Calculated properties

Within r2SCAN, NbMnP [Pnma] is found to have a calculated Eg of 0.00 eV. Measurements on MoO3 (orthorhombic alpha-MoO3, Pnma) find a band gap of 3.2 eV. MoO3 [Pc] was studied in HSE06, where its calculated Eg equals 3.67 eV. Within r2SCAN, SrLa5In6 [Immm] is found to have a calculated Eg of 0.00 eV. In the lab, ScNbO4 (P2/c) shows a band gap of 4.8 eV (monoclinic wolframite-type, powder, UV-vis diffuse reflectance). wolframite-type scandium orthoniobate [P2/c] was studied in DD-r²SCANH with spin-orbit coupling, where its calculated Eg equals 5.78 eV.